Calculated properties

* NbFeLaBaO6 (space group I-4, #82): SCAN+rVV10 energy of formation -3.1 eV per atom
* Ru2VTa3 (space group Cmmm, #65): r2SCAN meta-GGA energy of formation -0.4 eV per atom
* CsCl-type PtSc: r2SCAN meta-GGA energy of formation -1.3 eV per atom [measured: formation enthalpy -209.6 kJ/mol]
* MnCo5S8 (space group F-43m, #216): r2SCAN meta-GGA energy of formation -0.6 eV per atom
* Sc2Zn2Al (space group P4/mbm): PET-OMAD-S (machine-learned potential) energy of formation -0.4 eV per atom
* Bi4PbSnBe2 (space group I-4, #82): optPBE-vdW energy of formation 0.2 eV per atom
* AlTaS4 (space group P2/m): r2SCAN+rVV10 energy of formation -1.1 eV per atom
* Ga6Au2Ba (space group P4/mmm, #123): r2SCAN meta-GGA energy of formation -0.3 eV per atom
* SnPb2SrTeSe2S (space group Pmmm, #47): r2SCAN+rVV10 energy of formation -0.9 eV per atom
* NiLa4SrS4 (space group Cmcm, #63): DFT (PBEsol) energy of formation -1.8 eV per atom
* NpCs3Br6 (space group P21/c, #14): r2SCAN+U energy of formation -2.0 eV per atom
* InV2Ta (space group P42/mmc, #131): r2SCAN meta-GGA energy of formation 0.1 eV per atom
* Mg3CrN3 (space group P63/mmc): r2SCAN meta-GGA energy of formation -0.8 eV per atom
* ThTlRbBr6 (space group P-31c, #163): r2SCAN+rVV10 energy of formation -1.7 eV per atom
* AlRh4FeSc2B2 (space group P4/mbm, #127): r2SCAN meta-GGA energy of formation -0.9 eV per atom
* Ga4Au3IrCa2 (space group P-4m2, #115): r2SCAN meta-GGA energy of formation -0.6 eV per atom
* CsFr2H3 (space group P-3m1, #164): r2SCAN meta-GGA energy of formation -0.2 eV per atom
* Ir2Y6O (space group P21/c, #14): r2SCAN meta-GGA energy of formation -1.2 eV per atom
* Co9TaHf2 (space group R-3m, #166): PET-OMat-S (machine-learned potential) energy of formation -0.2 eV per atom
* CsK3Ag2Sb2 (space group Pm): r2SCAN+rVV10 energy of formation -0.5 eV per atom
* AcY2LaSe4 (space group P2/m, #10): r2SCAN+rVV10 energy of formation -2.1 eV per atom
* Pb3PdNi2Lu3 (space group P-62m, #189): HSE06 hybrid DFT energy of formation -0.6 eV per atom
* MgAg2SiTe4 (space group I-4, #82): r2SCAN+rVV10 energy of formation -0.3 eV per atom
* ZnPdNd (space group P-62m, #189): r2SCAN meta-GGA energy of formation -0.7 eV per atom